DFT results

r²SCAN predicts that KTlBaF6 (space group P-31c) has a mean atomic volume of 20 Å³/atom.
r2SCAN + spin-orbit coupling predicts that holes in LaCuW2O8 (space group P-1) (remark: The undoped crystal's own electrons and holes change the coefficient by 10 μV/K or more up to 10¹⁸ per cm³ at 900 K, and the second set's often at heavier doping and lower temperature too. Those values hang on the gap, and on giving electrons and holes the same relaxation time. r2SCAN usually makes a gap too narrow. HSE06 gives these bands a gap of 2.63 eV) has a S (600 K, doping 1e+18 cm⁻³) of 756 uV/K, a S (600 K, doping 1e+19 cm⁻³) of 558 uV/K, a S (600 K, doping 1e+20 cm⁻³) of 360 uV/K and a S (600 K, doping 1e+21 cm⁻³) of 163 uV/K.
vdW-DF3-opt2 predicts that ZrTa2Rh9 (space group P-3m1) (-2% uniaxial strain along [11-20]) has a density of electronic states g(E) within roughly 0.4 eV on either side of the Fermi level of 0.690 states/eV per atom.
r2SCAN+U gives CaMoSbO6 (space group C2/c) (evaluated at temperature T = 300 K) a median mean free path (MFP) of heat-conducting phonons of 18 nm, a median heat-carrier speed of 2.9 km s⁻¹ and a median lifetime of heat-carrying phonons of 5.8 ps.
r2SCAN+U gives Cs2Mn(SO4)F3 (space group P21/c) a magnetic transition temperature from mean-field theory (MFT) of 18 K, a Weiss constant θ of -18 K, a magnon bandwidth of 2.3 meV and a maximum magnon velocity of 1.3 km s⁻¹.
r²SCAN gives Ca3SiP4 (space group Pnma) a C11 of 99.2 GPa, a C12 of 41.5 GPa, a C13 of 19.2 GPa, a C22 of 114 GPa, a C23 of 33.7 GPa and a C33 of 93.2 GPa.
r²SCAN gives Gd3OsO7 (space group Amm2) a μ_0M_s of 0.56 T.
r²SCAN gives TaNbPdAu (space group P4mm) a dNN(Nb–Pd) of 2.74 Å and a dNN(Ta–Au) of 2.79 Å.
r2SCAN with HSE06 band edges predicts that the crystalline Ir3Zn/HfO2 interface, with 2 interfacial O atoms per nm² (remark: a learned potential made the glass; doubtful) has a φBp of 2.665 eV.
In the lab, GeBi2Te4 (R-3m) at ambient pressure shows a volume of 29.61 Å³/atom (diffraction). rVV10 predicts that GeBi2Te4 (space group R-3m) (at 1.5 gigapascals) has a mean atomic volume of 33 Å³/atom.
PBEsol gives the (10-11) Sc4Ir2Rh surface (space group R-3m) (7.6 Å thick film) a WF of 3.0 eV.
r²SCAN predicts that Sc4Co5Al (space group P4/mmm) has a magnetization M of 0.0 μB/atom.